Y2Ir3Cu (R-3m)
functional: DFT-PBEsol
electronic DOS in a window of about ±0.2 eV centered on the Fermi energy: 0.745 states/eV per atom
G$_{VRH}$: 73.59 GPa
isotropic Young's modulus in the Voigt–Reuss–Hill (VRH) scheme: 195.2 GPa
elastic tensor component C$_{11}$: 311.4 GPa
elastic tensor component C$_{12}$: 149.2 GPa
elastic tensor component C$_{13}$: 119.5 GPa

Sr2O5I (C2), (100) surface, 4.5 Å film
functional: DFT-r2SCAN
electronic DOS in a window of about ±0.2 eV centered on the Fermi energy: 0.340 states/eV per atom

W$_{2}$NbRu$_{2}$Cu (P4mm), in the Ta$_{2}$NbRu$_{2}$Cu lattice
functional: BEEF-vdW
electronic DOS in a window of about ±0.2 eV centered on the Fermi energy: 1.195 states/eV per atom

RuAgGaAl (F$\bar{4}$3m)
functional: DFT-PBEsol
electronic DOS in a window of about ±0.2 eV centered on the Fermi energy: 0.486 states/eV per atom
mean Fermi velocity ⟨v$_{F}$⟩: 6.236 10⁵ m/s
G$_{VRH}$: 33.61 GPa
isotropic Young's modulus in the Voigt–Reuss–Hill (VRH) scheme: 94.35 GPa
elastic tensor component C$_{11}$: 172.4 GPa
elastic tensor component C$_{12}$: 158.8 GPa

LaPdSn$_{2}$ (001) surface (Cmcm), film thickness 4.6 Å
functional: r2SCAN+SOC
electronic DOS in a window of about ±0.2 eV centered on the Fermi energy: 0.863 states/eV per atom

BaFe2C2 (I4/mmm), -1.5% biaxial strain in the (001) plane
functional: DFT-HSE06
electronic DOS in a window of about ±0.2 eV centered on the Fermi energy: 0.279 states/eV per atom
E(ε) − E(0): 8.512 meV/atom
mean biaxial stress (tension positive): -6.468 GPa

Ni2Al3 (I4/mmm)
functional: TPSS
electronic DOS in a window of about ±0.2 eV centered on the Fermi energy: 0.263 states/eV per atom

Ba$_{2}$CoPO$_{6}$ (Fm$\bar{3}$m), in the Sr$_{2}$CoPO$_{6}$ lattice
functional: MS-B86bl
electronic DOS in a window of about ±0.2 eV centered on the Fermi energy: 0.407 states/eV per atom
spin polarization P close to the Fermi level: -99.96 %
largest on-site spin moment: 2.840 Bohr magnetons

CrNi$_{3}$ (Pmmm), (001)-plane biaxial strain: +1.5%
functional: optB86b-vdW
remark: doubtful: the cells may be in different spin or electronic states, so their differences needn't come from the stated change
electronic DOS in a window of about ±0.2 eV centered on the Fermi energy: 1.322 states/eV per atom

TaVGe (Imma)
functional: N12
electronic DOS in a window of about ±0.2 eV centered on the Fermi energy: 0.737 states/eV per atom

Co2FeSi (Fm-3m), -3.6% uniaxial strain along [001], other dimensions held
functional: r2SCAN+SOC
electronic DOS in a window of about ±0.2 eV centered on the Fermi energy: 0.285 states/eV per atom
largest on-site spin moment: 3.059 Bohr magnetons
maximum absolute local orbital moment: 0.039 Bohr magnetons
experimental value: unstrained Co2FeSi (L2_1 full Heusler, Fm-3m): ordered moment 2.6 μB (for Fe, 300 K, XMCD at L2)

AuAgIn3Sn (Pmm2), at 1.5 GPa
functional: r2SCAN+SOC
electronic DOS in a window of about ±0.2 eV centered on the Fermi energy: 0.344 states/eV per atom

NiZn$_{13}$ (100) surface (C2/m), film thickness 10.4 Å
functional: BEEF-vdW
electronic DOS in a window of about ±0.2 eV centered on the Fermi energy: 0.297 states/eV per atom

Y2NiCuC (P4/mmm)
functional: DFT-HSE06
electronic DOS in a window of about ±0.2 eV centered on the Fermi energy: 0.483 states/eV per atom
G$_{VRH}$: 48.56 GPa
isotropic Young's modulus in the Voigt–Reuss–Hill (VRH) scheme: 126.3 GPa
elastic tensor component C$_{11}$: 201.4 GPa
elastic tensor component C$_{12}$: 35.49 GPa
elastic tensor component C$_{13}$: 62.40 GPa

L12 MnPt$_{3}$ (Pm$\bar{3}$m), (110)-plane biaxial strain: +0.8%
functional: HLE17
electronic DOS in a window of about ±0.2 eV centered on the Fermi energy: 0.865 states/eV per atom
mean Fermi velocity ⟨v$_{F}$⟩: 4.068 10⁵ m/s
spin polarization P close to the Fermi level: -12.19 %
largest on-site spin moment: 4.324 Bohr magnetons
experimental value: unstrained MnPt3 (Cu3Au type, Pm-3m): ordered moment 3.6 μB (for Mn, 77 K, atomically ordered)

HfRuRhIn (F$\bar{4}$3m)
functional: DFT-PBEsol
electronic DOS in a window of about ±0.2 eV centered on the Fermi energy: 0.121 states/eV per atom
G$_{VRH}$: 99.79 GPa
isotropic Young's modulus in the Voigt–Reuss–Hill (VRH) scheme: 257.1 GPa
elastic tensor component C$_{11}$: 318.4 GPa
elastic tensor component C$_{12}$: 144.6 GPa
elastic tensor component C$_{44}$: 109.4 GPa

AlScGa (P6$_{3}$/mmc), in the MgScGa lattice
functional: DFT (LDA)
electronic DOS in a window of about ±0.2 eV centered on the Fermi energy: 0.652 states/eV per atom

Hf$_{2}$SnSe$_{4}$Te$_{2}$ (C2/m)
functional: r2SCAN+rVV10
electronic DOS in a window of about ±0.2 eV centered on the Fermi energy: 0.195 states/eV per atom

TiNb3Co2Si4 (C2)
functional: DFT-r2SCAN
electronic DOS in a window of about ±0.2 eV centered on the Fermi energy: 0.688 states/eV per atom
G$_{VRH}$: 131.2 GPa
isotropic Young's modulus in the Voigt–Reuss–Hill (VRH) scheme: 326.1 GPa
Poisson's ratio (Voigt–Reuss–Hill average): 0.242
polycrystalline longitudinal sound velocity: 7.627 km/s
aggregate shear-wave velocity V$_{S}$: 4.448 km/s

hexagonal NbB$_{2}$, (10$\bar{1}$0)-plane biaxial strain: +1.6%, cell clamped out of plane
functional: DFT-r2SCAN
electronic DOS in a window of about ±0.2 eV centered on the Fermi energy: 0.347 states/eV per atom
mean Fermi velocity ⟨v$_{F}$⟩: 8.233 10⁵ m/s
E(ε) − E(0): 10.19 meV/atom
mean biaxial stress (tension positive): 10.66 GPa

Ti2Rh6B (Fm-3m), (111) surface, 18.0 Å film
functional: DFT-PBEsol
electronic DOS in a window of about ±0.2 eV centered on the Fermi energy: 0.729 states/eV per atom

La4SnSe3 (I4/mmm)
functional: DFT (LDA)
electronic DOS in a window of about ±0.2 eV centered on the Fermi energy: 0.405 states/eV per atom

YPtPdIn (F-43m), (110) surface, 9.5 Å film
functional: TM
electronic DOS in a window of about ±0.2 eV centered on the Fermi energy: 0.530 states/eV per atom

HfNi$_{6}$Sn (P$\bar{6}$m2)
functional: rev-vdW-DF2
electronic DOS in a window of about ±0.2 eV centered on the Fermi energy: 0.465 states/eV per atom

hexagonal Pd$_{2}$Si, (11$\bar{2}$0)-plane biaxial strain: -3%, cell clamped out of plane
functional: DFT-PBEsol
electronic DOS in a window of about ±0.2 eV centered on the Fermi energy: 0.190 states/eV per atom
E(ε) − E(0): 36.93 meV/atom
mean biaxial stress (tension positive): -15.42 GPa

B2 SnTe, pressure: 4 GPa
functional: v2-sregTM
electronic DOS in a window of about ±0.2 eV centered on the Fermi energy: 0.652 states/eV per atom
mean Fermi velocity ⟨v$_{F}$⟩: 8.445 10⁵ m/s

PdCoPt2 (P4/mmm)
functional: DFT-r2SCAN
electronic DOS in a window of about ±0.2 eV centered on the Fermi energy: 1.075 states/eV per atom
mean Fermi velocity ⟨v$_{F}$⟩: 3.465 10⁵ m/s
spin polarization P close to the Fermi level: -45.99 %
largest on-site spin moment: 2.252 Bohr magnetons

Mg6BiSbN (F-43m), +1% biaxial strain in the (001) plane
functional: LAK
electronic DOS in a window of about ±0.2 eV centered on the Fermi energy: 0.411 states/eV per atom

La2Pd2Cu (Immm), (100) surface, 4.5 Å film
functional: DFT-PBEsol
remark: doubtful
electronic DOS in a window of about ±0.2 eV centered on the Fermi energy: 0.902 states/eV per atom

HfAg$_{4}$Zn (F$\bar{4}$3m)
functional: SCAN
electronic DOS in a window of about ±0.2 eV centered on the Fermi energy: 0.271 states/eV per atom

Ti$_{2}$TaIr (P4$_{2}$/mmc)
functional: DFT-PBEsol
electronic DOS in a window of about ±0.2 eV centered on the Fermi energy: 1.033 states/eV per atom
G$_{VRH}$: 68.28 GPa
isotropic Young's modulus in the Voigt–Reuss–Hill (VRH) scheme: 184.7 GPa
elastic tensor component C$_{11}$: 327.7 GPa
elastic tensor component C$_{12}$: 148.8 GPa
elastic tensor component C$_{13}$: 138.6 GPa

Co4Ag3 (I4/mmm)
functional: DFT-r2SCAN
remark: doubtful: it relaxed to a cell whose proportions differ from the given one's by over 8%
electronic DOS in a window of about ±0.2 eV centered on the Fermi energy: 0.612 states/eV per atom
spin polarization P close to the Fermi level: -57.92 %
largest on-site spin moment: 2.027 Bohr magnetons